DFT results

Q: What does DFT-LDA give for Hg$_{2}$MgSTeSe [P1]?
A: The calculated band gap is 0.0 eV.

Q: What does hybrid DFT (HSE06) give for YKP$_{2}$O$_{6}$ [C2/c]?
A: The calculated band gap is 6.0 eV.

Q: What does DFT (r2SCAN) give for Ag4InGa3 [Imm2]?
A: The calculated band gap is 0.0 eV.

Q: What does DFT (r2SCAN) give for MgLa$_{2}$Ba [P4mm]?
A: The calculated band gap is 0.0 eV.

Task: estimate the hybrid DFT (HSE06) result for ZrRu$_{2}$Ge [Fm$\bar{3}$m].
Answer: calculated band gap 0.6 eV

Task: estimate the HSEsol result for RhRu3Ni2 [Pm].
Answer: calculated band gap 0.0 eV

Q: What does DFT (r2SCAN) give for PaCoAu [Cmcm]?
A: The calculated band gap is 0.0 eV.

Task: estimate the DD-RSH-CAM result for NiCaO$_{3}$ [Cmcm].
Answer: calculated band gap 2.1 eV

Q: What does hybrid DFT (HSE06) give for YTlI$_{4}$ [C2/m]?
A: The calculated band gap is 2.5 eV.

Q: What does DFT-LDA give for InCoSb [F$\bar{4}$3m]?
A: The calculated band gap is 0.0 eV.

Task: estimate the hybrid DFT (HSE06) result for LaSO [Cmce].
Answer: calculated band gap 2.6 eV
In the lab, it shows a band gap of 2.56 eV (powder, diffuse reflectance).

Task: estimate the DFT (r2SCAN) result for AlCu$_{7}$La$_{2}$ [P$\bar{4}$m2].
Answer: calculated band gap 0.0 eV

Q: What does LDA (VWN) give for HfSeTe [P3m1] (4.5 GPa)?
A: The calculated band gap is 0.0 eV.

Task: estimate the hybrid DFT (HSE06) result for BiPbTlCl$_{6}$ [P$\bar{3}$1c].
Answer: calculated band gap 3.7 eV

Task: estimate the GW (G₀W₀@HSE06) result for In$_{2}$BaSb$_{4}$ [Pnma].
Answer: calculated band gap 0.6 eV
In the lab, it shows a band gap of 0.1 eV (approximate).

Task: estimate the DFT (r2SCAN) result for Au$_{11}$CuSr [C2/m].
Answer: calculated band gap 0.0 eV